Calculated properties

Within r²SCAN+D4, hexagonal boron nitride is found to have a volume of 9.0 Å³ per atom. In experiments on BN (P63/mmc), the volume is 9.04 Å³/atom (diffraction).